Computed values

formula  symmetry  case  functional  remark  result  experimental value
Ag2B2Se3S  C2  -  DFT-r2SCAN  without LO-TO splitting  ω_max(Γ) 632 cm-1  -
Fe7SnN2  P4/mmm  (001) surface, ending in FeSn over N  DFT-r2SCAN  -  WF 4.33 eV  -
Al₄Ga₃PdCa₂  #115  -  PET-OMat-S (machine-learned potential)  -  Hill shear modulus 27.00 GPa; Hill-averaged Young's modulus 70.65 GPa; stiffness matrix element C11 91.40 GPa; stiffness matrix element C12 35.79 GPa; stiffness matrix element C13 47.08 GPa; stiffness matrix element C33 118.3 GPa  -
chalcopyrite GaInAs₂  -  Gaᵢ, defect formation energy minimized over growth conditions  r2SCAN+rVV10 with HSE06 band edges  further charges may be stable  defect formation energy with EF halfway between the VBM and CBM 2.21 eV  -
Ga₂In₂N₃As  #156  -  DFT-r2SCAN  -  electronic density of states near the Fermi level (within about 0.4 eV) 0.069 states/eV per atom  -
Rh2GeSi  Pmc21  -  DFT-r2SCAN  -  formation enthalpy -0.68 eV per atom  -
BiSb₃Te₆  #166  Pb_Bi  r2SCAN+rVV10 with HSE06 band edges  -  trap level Et − Ev (-1/0) 0.00 eV; trap depth Ec − Et (-1/0) 0.52 eV  -
HgCu₂CaBa₂O₆ (Hg1212)  -  (103) face, outermost layer O, subsurface O and Ba  DFT-r2SCAN  -  WF 3.67 eV  -
Mg₆Se₅S  #12  v_Mg, crystallographic position 8j, x/a = 0.24, y/b = 0.34, z/c = 0.75  r2SCAN with HSE06 band edges  -  number of unpaired electrons (q = +2) 0.00; number of unpaired electrons (q = -1) 1; number of unpaired electrons (q = -2) 0.00  -
In₃Ca₅  #140  -  DFT-r2SCAN  -  formation enthalpy -0.47 eV per atom  -
TiNbVBi  I4/mmm  -0.5% biaxial strain in the (100) plane  DFT-r2SCAN  -  lowest optical-branch frequency at the BZ center (negative for an imaginary mode) 74.61 cm-1  -
GaAgMgSc  #216  -  DFT-r2SCAN  -  imaginary dielectric function ε2 (interband only) at 3 eV 19; imaginary dielectric function ε2 (interband only) at 5 eV 6.6  -
SnLaS  #129  -  r2SCAN+rVV10  -  La 5d contribution to N(EF) in states per eV per La atom 0.62; La 4f contribution to N(EF) in states per eV per La atom 0.076; Sn 5s contribution to N(EF) in states per eV per Sn atom 0.041; Sn 5p contribution to N(EF) in states per eV per Sn atom 0.60; S 3p contribution to N(EF) in states per eV per S atom 0.048  -
Ca2LuReO6  P21/c  -  DFT-r2SCAN  -  energy above the ground-state hull 24 meV/atom; cohesive energy (E_coh) 6.22 eV per atom; crystallographic density Dx 7.09 g/cm³; formation energy E_f calculated with spin–orbit coupling (SOC) -2.905 eV per atom  -
Zn₄Ti₃  #176  -  DFT-r2SCAN  -  saturation magnetization 0.11 T; spin polarization at the Fermi level -15 %  -
NbTaCoO₆  #102  -  r2SCAN+U  -  energy above the ground-state hull 12 meV/atom; crystallographic density Dx 6.89 g/cm³; formation energy E_f calculated with spin–orbit coupling (SOC) -2.725 eV per atom  -
CdTe  -  Cl_Te-In_Cd pair  DFT-HSE06  -  trap level Et − Ev (0/+2) 0.99 eV; trap depth Ec − Et (0/+2) 0.53 eV  -
In₄Ba₃O₉(101̄1)  #155  outermost layer 2 O, subsurface Ba, from the bulk band edges  DFT-r2SCAN  -  surface electron affinity (EA) 2.89 eV  -
AlAg₂IO₆  #146  -  r2SCAN+rVV10  -  volume per atom 12.4 Å³/atom  -
Al₃ZnSr₂  #8  -  DFT-r2SCAN  -  bulk modulus 45 GPa  -
NH4LiBeF4  Pna21  -  r2SCAN shifted to the HSE06 gap  -  refractive index in the long-wavelength limit 1.35; electronic contribution to the dielectric constant 1.82; optical constant n at 589 nm 1.35; long-wavelength birefringence 0.004; birefringence at a wavelength of 589 nm 0.004; Abbe number 120  -
NiLaSb₂  #129  -  DFT-r2SCAN  -  La 5d contribution to N(EF) in states per eV per La atom 0.58; La 4f contribution to N(EF) in states per eV per La atom 0.12; Ni 3d contribution to N(EF) in states per eV per Ni atom 0.98; Sb 5s contribution to N(EF) in states per eV per Sb atom 0.027; Sb 5p contribution to N(EF) in states per eV per Sb atom 0.42  -
AlRb₃S₃  #12  -  r2SCAN+rVV10  -  effective electron mass m*e (∥ [101]) 0.37 m_e; electron effective mass perpendicular to that direction 0.38 m_e  -
Zr₄PTe₅  #12  -  r2SCAN+rVV10  -  bulk modulus 59 GPa  -
C2H5Cl3O  Pca21  -  r2SCAN+rVV10  -  volume per atom 13.6 Å³/atom  volume = 14.84 Å³/atom (185 K, diffraction)
VNbLaO₆  #5  -  r2SCAN+U  -  electron density-of-states effective mass 16 m_e; effective conduction band density of states (300 K) 1.6e+21 cm⁻³; energy difference from the first conduction band to the next with the same spin 0.02 eV; spin splitting between the conduction band edges 0.66 eV; mh 11 m_e; hole DOS mass mdh 14 m_e  -
MnK₂Te₂  #72  T/K = 300  r2SCAN+rVV10  -  3rd-order/2nd-order force ratio in percent for thermal displacements with classical statistics 26; four-phonon percentage of the total scattering rate of heat-carrying phonons 13; coherence contribution to lattice thermal conductivity in percent 8  -
RhNa₉Si₆O₁₈  #7  -  r2SCAN+rVV10  -  crystallographic density Dx 3.30 g/cm³; energy relative to competing phases 79 meV/atom; cohesive energy (E_coh) 5.29 eV per atom  -
Cs₂TeF₇  #15  -  DFT-r2SCAN  -  Te–F nearest-neighbor distance 1.99 Å; Cs–F nearest-neighbor distance 2.96 Å  -
PtCo₂Mn  #123  -  SevenNet-l3i5 (machine-learned potential)  -  volume per atom 12.6 Å³/atom  -
CuMgNaSe₂  #13  -  DFT-PBEsol  doubtful: two programs disagree under PBEsol  lowest optical-branch frequency at the BZ center (negative for an imaginary mode) -26.00 cm-1  -
Ac₃TmP₂N₆  #164  -  DFT-r2SCAN  -  electron density-of-states effective mass 1.0 m_e; effective conduction band density of states (300 K) 2.7e+19 cm⁻³; gap to the next-higher conduction band 1.21 eV  -